Simulation summary

We ran DFT-PBEsol on InAlN₂ (space group No. 156) (-3.6% biaxial strain in the (10-10) plane) and found that its lattice constant c is 5.258 Å, its density is 5.700 g/cm³, its mean distance to the nearest neighbour is 1.922 Å, its shortest distance from N to its first shell of neighbours is 1.837 Å, its longest distance from N to its first shell of neighbours is 2.134 Å and its strain normal to the (10-10) plane is 3.058 %.
We ran DFT-PBEsol on tetragonal PbTiO₃ (space group No. 99) (+2% biaxial strain in the (001) plane) (remark: doubtful) and found that its lattice constant c is 4.054 Å, its density is 8.001 g/cm³ and its strain normal to the (001) plane is -4.768 %. In experiments on unstrained PbTiO3 (macedonite, tetragonal, P4mm), the density is 7.82 g/cm³ (natural mineral). In experiments on unstrained PbTiO3 (P4mm), a = 3.904, c = 4.157 Å (295 K, experimental ambient value quoted from Joseph et al.).
We ran DFT-r2SCAN on CrMoCSi (space group No. 160) (remark: doubtful) and found that its lattice constant c is 19.03 Å.
We ran DFT-PBEsol on MgZnO2 (space group P-4m2) (+0.8% biaxial strain in the (100) plane) and found that its lattice constant c is 4.517 Å, its density is 4.240 g/cm³, its mean distance to the nearest neighbour is 1.974 Å, its shortest distance from Zn to its first shell of neighbours is 1.983 Å, its longest distance from Zn to its first shell of neighbours is 1.986 Å and its strain normal to the (100) plane is -0.780 %.
We ran DFT-r2SCAN on NaTaN₂ (space group No. 166) (-0.8% biaxial strain in the (11-20) plane) and found that its lattice constant c is 16.75 Å, its density is 8.209 g/cm³, its mean distance to the nearest neighbour is 2.190 Å, its shortest distance from N to its first shell of neighbours is 2.097 Å, its longest distance from N to its first shell of neighbours is 2.107 Å and its strain normal to the (11-20) plane is 0.247 %. As measured, unstrained NaTaN2 (R-3m) has a = 3.139, c = 16.925 Å.
We ran DFT-r2SCAN on KO₃Br (space group No. 160) (remark: doubtful) and found that its lattice constant c is 8.204 Å and its mean distance from Br to its 3 nearest neighbours is 1.673 Å. Measurements on KO3Br (R3m) find a = 6.02, c = 8.16 Å (G0_7 type).
We ran DFT-PBEsol on ZrSiC₂ (space group No. 156) (remark: doubtful) and found that its lattice constant c is 11.05 Å.
We ran DFT-PBEsol on SrAl₄ (space group No. 69) and found that its lattice constant c is 11.21 Å, its density is 2.977 g/cm³, its mean distance to the nearest neighbour is 2.780 Å and its mean distance from Sr to its 16 nearest neighbours is 3.472 Å. Experiment gives SrAl4 (I4/mmm) a density of 2.948 g/cm³ (X-ray density).
We ran DFT-PBE on a P substitutional on C in In₂CTe (space group No. 160) (1 in 7) (remark: doubtful) and found that its lattice constant c is 22.17 Å and its change in volume per atom is 3.627 %.
We ran DFT-PBEsol on SnGeSi14 (space group P-42m) (-4.5% uniaxial strain along [100]) and found that its lattice constant c is 11.18 Å, its density is 2.947 g/cm³, its mean distance to the nearest neighbour is 2.363 Å, its shortest distance from Ge to its first shell of neighbours is 2.373 Å, its longest distance from Ge to its first shell of neighbours is 2.373 Å and its mean transverse strain is 1.425 %.
When B2NAs (space group P-4m2) (+1% biaxial strain in the (100) plane) is calculated with DFT-r2SCAN, the lattice constant c is 4.322 Å, the density is 4.714 g/cm³, the mean distance to the nearest neighbour is 1.790 Å, the shortest distance from N to its first shell of neighbours is 1.720 Å, the longest distance from N to its first shell of neighbours is 1.739 Å and the strain normal to the (100) plane is -0.270 %.
We ran DFT-PBEsol on AlPO4 (space group I-4) (at 8 GPa) (remark: doubtful) and found that its lattice constant c is 7.586 Å.
We ran DFT-PBEsol on AlB2-type ZrB₂ (-0.8% uniaxial strain along [11-20]) and found that its lattice constant c is 3.516 Å, its density is 6.234 g/cm³, its mean distance to the nearest neighbour is 2.048 Å, its shortest distance from B to its first shell of neighbours is 1.810 Å, its longest distance from B to its first shell of neighbours is 1.822 Å and its mean transverse strain is 0.123 %. In the lab, unstrained ZrB2 (AlB2-type hexagonal (C32), P6/mmm) shows a = 3.167, c = 3.531 Å (ceramic, X-ray diffraction). In the lab, unstrained ZrB2 (P6/mmm) shows a density of 6.08 g/cm³.